Compound & Space group & System & Functional & Remark & Result & experiment \\
\hline
ferroelectric perovskite CdTiO$_{3}$ & Pna2$_{1}$ & -0.75% biaxial strain in the (010) plane & PBEsol & - & cell length a 5.377 Å; unit cell dimension b 5.325 Å; unit-cell edge length c 7.593 Å; ρ 6.364 g cm⁻³; average distance from each atom to its closest neighbor 1.979 Å; minimum distance from Ti to its nearest neighbors 1.907 Å & CdTiO3 (Pna21): a = 5.417, b = 5.348, c = 7.615 Å (diffraction, on the paper's own axes); unstrained CdTiO3 (perovskite type, Pnma): density 6.33 g/cm³ (X-ray cell volume) \\
MgPtPdAu & Pmmm & - & r2SCAN & - & cell length a 3.904 Å; unit cell dimension b 4.008 Å; unit-cell edge length c 4.035 Å & - \\
Au$_{4}$ZnGe & Fddd & - & PBEsol & - & cell length a 6.262 Å; unit cell dimension b 9.050 Å; unit-cell edge length c 14.70 Å; ρ 14.77 g cm⁻³; average distance from each atom to its closest neighbor 2.669 Å; minimum distance between any two atoms 2.667 Å & - \\
InGa$_{2}$TeSe$_{2}$ & - & freestanding sheet, +1% uniaxial strain in its plane, at right angles to a shortest lattice vector & r2SCAN & - & cell length a 3.944 Å; unit cell dimension b 20.77 Å; average distance from each atom to its closest neighbor 2.542 Å; z$_{max}$ − z$_{min}$ of the atomic positions 5.304 Å; minimum distance from Te to its nearest neighbors 2.636 Å; longest Te–X distance (X = first-shell neighbor) 2.804 Å & - \\
BeCu$_{2}$SnS$_{4}$ & I$\bar{4}$2m & point defect Cl$_\text{S}$, 1 in 16 & r2SCAN & - & cell length a 5.293 Å; unit-cell edge length c 10.66 Å; avg. dopant–NN distance (4 neighbors) 2.603 Å; lattice volume change on a per-atom basis 1.930 % & - \\
BeZnS2 & P-4m2 & at 3 GPa & PBEsol & - & cell length a 3.545 Å; unit-cell edge length c 5.102 Å; ρ 3.588 g cm⁻³; average distance from each atom to its closest neighbor 2.144 Å; minimum distance from Zn to its nearest neighbors 2.272 Å; longest Zn–X distance (X = first-shell neighbor) 2.272 Å & - \\
NiAg2 & C2/m & at 16 GPa & r2SCAN & - & cell length a 9.173 Å; unit cell dimension b 2.734 Å; unit-cell edge length c 7.038 Å; ρ 11.19 g cm⁻³; average distance from each atom to its closest neighbor 2.491 Å; first-shell ⟨d⟩ at the Ag site 2.738 Å & - \\
6R-TaSe$_{2}$ & R3m & point defect Sn$_\text{Ta}$ (site 2 of 2), 1 in 8 & r²SCAN+rVV10 & - & cell length a 3.523 Å; unit-cell edge length c 38.15 Å; avg. dopant–NN distance (6 neighbors) 2.745 Å; lattice volume change on a per-atom basis 3.490 % & - \\
rutile VO$_{2}$ & - & - & PBEsol & - & cell length a 4.536 Å; unit-cell edge length c 2.802 Å & a = 4.54 Å (rutile, X-ray diffraction) \\
Nb4Co6SiGe & P-6m2 & - & r2SCAN & - & cell length a 4.836 Å; unit-cell edge length c 15.10 Å; ρ 8.972 g cm⁻³; average distance from each atom to its closest neighbor 2.471 Å; average distance between Si and its 6 nearest neighbours 2.340 Å & - \\
CoNiFeCu & Pmm2 & -1.5% biaxial strain in the (001) plane & PBEsol & - & cell length a 2.422 Å; unit cell dimension b 7.924 Å; unit-cell edge length c 4.431 Å; ρ 9.257 g cm⁻³; average distance from each atom to its closest neighbor 2.418 Å; minimum distance from Cu to its nearest neighbors 2.421 Å & - \\
ZnMoO4 & P2/c & W substituting for Mo, 1 in 4 & r2SCAN & - & cell length a 4.676 Å; unit cell dimension b 5.736 Å; unit-cell edge length c 4.882 Å; avg. dopant–NN distance (4 neighbors) 1.845 Å; lattice volume change on a per-atom basis 0.138 % & - \\
Rh$_{2}$Co$_{3}$ & I4/mmm & - & PBEsol & - & cell length a 2.597 Å; unit-cell edge length c 17.45 Å; ρ 10.80 g cm⁻³; average distance from each atom to its closest neighbor 2.487 Å; average distance between Rh and its 12 nearest neighbours 2.612 Å & - \\
LaNiGeN & P4/nmm & - & r2SCAN & - & cell length a 3.852 Å; unit-cell edge length c 8.638 Å & - \\
zinc-blende CuF & - & - & BEEF-vdW & - & cell length a 4.959 Å & - \\
ordered Ta$_{0.5}$Nb$_{0.5}$VO$_{5}$ & P1 & - & HSE06 & - & cell length a 3.701 Å; unit cell dimension b 7.490 Å; unit-cell edge length c 7.583 Å & - \\
1T-NiTe2 & P-3m1 & - & PBE0 & - & cell length a 3.864 Å; unit-cell edge length c 5.338 Å & a = 3.86, c = 5.27 Å (single crystal, single-crystal X-ray diffraction) \\
C15 LuFe$_{2}$ & - & - & BLYP & - & cell length a 7.232 Å & a = 7.222 Å (C15 Cu2Mg type) \\
AlB$_{2}$N$_{2}$P & I$\bar{4}$m2 & +3% uniaxial strain along [001] & r2SCAN & - & cell length a 2.959 Å; unit-cell edge length c 13.01 Å; ρ 3.136 g cm⁻³; average distance from each atom to its closest neighbor 1.780 Å; minimum distance from B to its nearest neighbors 1.723 Å; longest B–X distance (X = first-shell neighbor) 1.916 Å & - \\
C$_{7}$H$_{8}$N$_{4}$Te & P2$_{1}$ & - & r²SCAN+D3(BJ) & - & cell length a 4.383 Å; unit cell dimension b 5.767 Å; unit-cell edge length c 17.38 Å; ρ 2.084 g cm⁻³; average distance from each atom to its closest neighbor 1.208 Å; angle β between the conventional lattice vectors a and c 90.27 degrees & - \\
Ge & P43212 & Br substituting for Ge (site 1 of 2), 1 in 48 & r2SCAN & - & cell length a 5.987 Å; unit-cell edge length c 7.138 Å; avg. dopant–NN distance (4 neighbors) 3.035 Å; lattice volume change on a per-atom basis 1.983 % & - \\
Ca$_{2}$Pt$_{4}$CuGe$_{3}$ & P$\bar{4}$m2 & - & r2SCAN & - & cell length a 4.165 Å; unit-cell edge length c 10.53 Å & - \\
marcasite-type RuP2 & Pnnm & - & rev-vdW-DF2 & - & cell length a 5.134 Å; unit cell dimension b 5.911 Å; unit-cell edge length c 2.892 Å & a = 5.117, b = 5.891, c = 2.871 Å (diffraction, on the paper's own axes) \\
beta-GeS$_{2}$ & - & - & revPBE & it relaxed far from the starting structure & cell length a 6.983 Å; unit cell dimension b 16.961 Å; unit-cell edge length c 16.628 Å; β 93.39 degrees & a = 6.695, b = 16.037, c = 11.423 Å (monoclinic layered, single crystal, 300 K, single-crystal X-ray diffraction, on the paper's own axes) \\